Calculated properties

formula  system  experiment  theory  average volume per atom [Å^3/atom]
B20 NiSi  -1% biaxial strain in the (001) plane  unstrained NiSi (Pnma): volume 12.15 Å³/atom (diffraction)  SCAN+rVV10  10.9